formula; space group; case; theory; theoretical electronic band gap [eV]; measured
tetragonal LaPd2Sb2; #129; (100) slab, 4.7 Å thick layer; PBE; 0.00; bulk LaPd2Sb2 (P4/nmm): band gap = 0 eV (a metal, no gap)